First-principles data

With r2SCAN+U, we obtain for corundum-type Co2O3 a density of 6.49 g/cm³ and an energy above competing phases of 44 meV/atom. When Co2O3 (phase not stated) is measured, the density is 5.18 g/cm³ (288 to 298 K).

With PBEsol, we obtain for φ-AgIn2 [No. 140] a phonon-limited resistivity at 300 K of 10 μΩ cm.

Calculations on zircon-type LaVO4 (temperature: 600) with Boltzmann equation in PET-MAD (on a structure that the potential relaxed and DFT didn't) yield a free path beyond which half of the heat is carried at 600 K by the Boltzmann equation in a learned potential of 10.2 nm.

Calculations on Na2TiO3 [C2/m] with evGW0 from r2SCAN yield a least direct gap by evGW0 of 6.15 eV.

With PBE, we obtain for Bi2O3 [No. 56] a computed band gap of 2.2 eV. Experiment gives Bi2O3 (α, monoclinic, P21/c) a band gap of 2.85 eV.

With PET-OMAD-S (machine-learned potential), we obtain for Mg4AgAu3Sb4 [No. 215] a transverse speed of sound in a polycrystal of 1.605 km/s and an elastic Debye temperature of 190.7 K.

With r2SCAN+D4, we obtain for CdGa2Se4 [No. 166] a net magnetic moment of 0.0 μB/atom.

Calculations on ZrSnGeSiO8 [No. 6] (1/1 superlattice) with PBEsol yield a volume of 11 Å³/atom.

With r2SCAN, we obtain for Mn4FeGe [No. 12] a volume of 13 Å³/atom.

Calculations on rocksalt HfC [No. 225] (biaxially strained by -1% in the (001) plane) with PBEsol+SOC yield a density of states within about 0.2 eV of the Fermi level of 0.131 states/eV per atom, an energy relative to the unstrained cell of 4.899 meV/atom and a mean in-plane stress, positive in tension of -6.542 GPa.

With a learned potential, harmonic, on a structure that the potential relaxed and DFT didn't, we obtain for In5Sb [No. 65] a lowest optical phonon at Γ (negative if imaginary) by a learned potential of 14 cm⁻¹, a highest phonon at Γ without the LO shift by a learned potential of 108 cm⁻¹, a lowest phonon among the waves that double the cell (negative if imaginary) by a learned potential of -25 cm⁻¹, a most imaginary phonon (negative, or 0 if there is none) by a learned potential of -25 cm⁻¹ and a top of the phonon spectrum by a learned potential of 115 cm⁻¹.

Calculations on La2SbO3(BO3) [No. 6] with PBE yield a computed least direct gap of 2.56 eV.

With PBE, we obtain for antifluorite Li2Te (under 3 GPa) a volume of 21 Å³/atom. In experiments on Li2Te (Fm-3m) at ambient pressure, the volume is 22.93 Å³/atom (diffraction).

With r2SCAN+U+rVV10, we obtain for Rb2NiCl5 [No. 123] a net magnetic moment of 0.0 μB/atom.

Calculations on Li4MoO5 [No. 2] (compare: structure) with RPBE against the same structure yield an energy in RPBE above the lower structure in its try's report of 49 meV per atom.

With r2SCAN+U, we obtain for K2Ti2O5 [No. 12] a net magnetic moment of 0.0 μB/atom.

Calculations on β-PdCu (biaxially strained by +3% in the (110) plane) with PBEsol yield a density of 10.52 g/cm³, a mean distance to the nearest neighbour of 2.546 Å, a shortest distance from Cu to its first shell of neighbours of 2.546 Å, a longest distance from Cu to its first shell of neighbours of 2.642 Å and a strain normal to the (110) plane of -2.637 %.

Calculations on a lanthanum atom occupying a barium lattice site in Ba2CaMoO6 [No. 87] (on 1 of 6 sublattice sites) with HSE06+D3(BJ)-ATM yield a computed widest gap near the Fermi level of 2.458 eV, a computed gap between filled and empty levels of 0.444 eV, a net spin moment of the cell of 1 μB and a largest spin moment on one atom of 0.480 μB.

With r2SCAN, we obtain for Rb3CrS4 [No. 36] a volume of 31 Å³/atom.

Calculations on KCu3Cd(CN)6 [No. 149] with r2SCAN yield a net magnetic moment of 0.0 μB/atom.

With r2SCAN, we obtain for Na2SiH6 [No. 164] a net magnetic moment of 0.0 μB/atom.

With GW (G0W0@PBE), we obtain for 1T-SnSe2 [P-3m1] (-0.75% uniaxial strain along [0001]) a computed band gap of 0.7 eV. In the lab, unstrained SnSe2 (P-3m1) shows a band gap of 1.05 eV (approximate value).

With rev-vdW-DF2, we obtain for La2SbI2 [P-3m1] a density of 5.58 g/cm³, an energy above competing phases of -27 meV/atom and a states at Fermi level of 0.41 per eV per atom.

Calculations on cubic BAs with PBE (remark: doubtful) yield a mean electron effective mass of 0.29 m_e.

With r2SCAN, we obtain for Ba2FeNbO6 [No. 123] a largest atomic moment of 3.82 μB, a magnetisation of 0.00 T and a lead of parallel spins over the best other order of -199 meV per magnetic atom.

Calculations on a sheet of MoSe2 [P21/m] (1 layer) with PBE+D3(BJ) yield a cleavage energy of 0.5 J/m2.

With r2SCAN+rVV10, we obtain for NaSrSbI2 [No. 129] a net magnetic moment of 0.0 μB/atom.

Calculations on LiCo2P3O10 [P21/m] with r2SCAN+U yield a computed least direct gap of 3.57 eV.

With PBE+U, we obtain for KCrF3 [No. 152] a density of 3.15 g/cm³.

With rev-vdW-DF2, we obtain for a sheet of SnBiInTe4 [R3m] (1 layer) a cleavage energy of 0.3 J/m2.

With r2SCAN, we obtain for NaHfON [No. 156] a density of 7.58 g/cm³ and a cohesive energy of 5.95 eV/atom.

With HSE06, we obtain for BeP2N4 [I-4] a net magnetic moment of 0.0 μB/atom.